Calculations on holes in ordered Mg₀.₅Hg₀.₅S (Cm) with HSE06 + spin-orbit coupling yield a highest power factor over relaxation time (with a coefficient of at least 100 microvolt per K, 300 K) of 7.8 ×10¹⁰ W/(m K² s). Calculations on N on O's site in clinopyroxene CaZnGe2O6 (C2/c) (site 8f at 0.14 0.03 0.02, in the growth that favours it most) with r2SCAN with HSE06 band edges yield a formation energy with Fermi level at valence band top (charge +2) of 1.68 eV, a formation energy with Fermi level at valence band top (charge 0) of 2.87 eV and a formation energy with Fermi level at valence band top (charge -1) of 4.64 eV. With r2SCAN, we obtain for ScPdZn4 (F-43m) a wavelength (dip in reflectance) of 500 nm and a reflectance (dip in reflectance) of 41 %. Calculations on RbNaMgCl₄ (Pnma) with r2SCAN, quasi-harmonic to first order yield a mean linear thermal expansion at 300 K by r2SCAN of 33.4 10⁻⁶/K, a mean Grüneisen parameter at 300 K by r2SCAN of 1.12 and a thermal pressure coefficient at 300 K by r2SCAN of 1.36 MPa/K. Calculations on AgNb₃Se₆ (P6₃/mcm) with r2SCAN yield a volume of 23 Å³/atom. With r2SCAN, we obtain for Cu2AsS3 (Cmc21) a unscreened plasma energy of free electrons of 2.38 eV, a least unscreened plasma energy over polarisations of 1.89 eV, a lowest plasmon of 8.92 eV, a sunlight absorbed by an opaque piece of 71 %, a daylight through a 10 nm film of 71 % and a width of hyperbolic range of 0.00 eV. With HSE06, we obtain for Na3La2PuTe6 (C2/m) a theoretical band gap of 1.9 eV. With r2SCAN+rVV10, we obtain for Cs₂Li₂ZrTe₄ (C222) an electron mass (along a) of 0.77 m_e, an electron mass (along c) of 1.1 m_e and an electron mass (along b) of 5.8 m_e. Calculations on PuP₂O₇ (Pa3̄) with r2SCAN+U yield a nearest neighbours (P–O) of 1.51 Å and a nearest neighbours (Pu–O) of 2.22 Å. Calculations on Cs₃VSe₄ (Pnma) with r2SCAN yield a bulk modulus of 15 GPa. With r2SCAN, we obtain for Gd₃RhAu₂In₃ (P6̄2m) a sizes of spin moments (with spin-orbit coupling, Gd) of 7.11 μB. With r2SCAN+rVV10, we obtain for Ba₅Sn₂Te₂ (Cmce) a distance to the next valence band of 0.00 eV. With r2SCAN, we obtain for Lu₂Mo₃O₁₂ (C2/c) a formation energy of -2.7 eV/atom. Calculations on Ac₂Ta₂O₇Cl₂ (C2/m) with r2SCAN shifted to the HSE06 gap yield an onset of direct absorption at 1 per μm of 4.74 eV, a theoretical onset above band gap of 0.31 eV, an onset of direct absorption at 10 per μm of 5.51 eV, a direct absorption at 589 nm of 0.00 per μm and an efficiency of an ideal solar cell 0.5 μm thick by direct absorption of 0.0 %. With r2SCAN shifted to the HSE06 gap, we obtain for TlBiP₂S₇ (P2₁/c) a refractive index at 589 nm (at 4° from a) of 2.69, a refractive index at 589 nm (along b) of 2.72 and a refractive index at 589 nm (nearly perpendicular to the ab plane) of 2.82. With r2SCAN, we obtain for Sc₂TiNi₂ (P4/mbm) a states at the Fermi level per eV per atom of its element (Sc 3d) of 1.03, a states at the Fermi level per eV per atom of its element (Ti 3d) of 1.17 and a states at the Fermi level per eV per atom of its element (Ni 3d) of 0.41. With PET-MAD-S 1.6 (machine-learned potential), we obtain for the (110) surface of W4Mo5 (I4/mmm) (20.0 Å film) a surface energy of 3.2 J/m2. With r2SCAN, we obtain for RuRh (P6̄m2) a bulk modulus of 313 GPa. Calculations on Ba₂PdTaO₆ (Fm3̄m) with r2SCAN yield an electrons per atom (filled shells, Ba 5p) of 5.9, a band centre from the Fermi level (filled shells, Ba 5p) of -11.78 eV, an electrons per atom (filled shells, Pd 4d) of 8.1, a band centre from the Fermi level (filled shells, Pd 4d) of -3.83 eV, an electrons per atom (filled shells, Ta 5d) of 2.4 and a band centre from the Fermi level (filled shells, Ta 5d) of -4.89 eV. Calculations on CaAl₂O₄ (P2₁) with a hybrid's calculation of manganese's light (HSE06 ΔSCF on r2SCAN+U's structure, scaled to measurement) yield an energy of Mn²⁺'s emission of 2.134 eV. With r2SCAN, we obtain for Pr₃Ni (Pnma) (remark: 4f moments left out) a largest atomic moment of 0.02 μB, a magnetisation of 0.02 T and a size of the spin polarisation at Fermi level of 14 %. With r2SCAN+rVV10 and PBEsol+U, we obtain for Zn2MnTe3 (Cc) (remark: signs depend on the cell's orientation) a piezoelectric stress coefficient (e31) of 0.02 C/m², a piezoelectric stress coefficient (e32) of 0.01 C/m², a piezoelectric stress coefficient (e33) of -0.04 C/m² and a piezoelectric stress coefficient (e35) of 0.00 C/m². Calculations on Ca₃Ga₃Si₂ (Cmcm) with r2SCAN yield a mean Bader basin volume (Ca) of 14.9 Å³, a mean Bader basin volume (Ga) of 26.6 Å³ and a mean Bader basin volume (Si) of 28.3 Å³. Calculations on the (112̄0) BaPdAs surface (P6̄m2) (6.5 Å thick layer) with r2SCAN yield a theoretical band gap of 0.0 eV.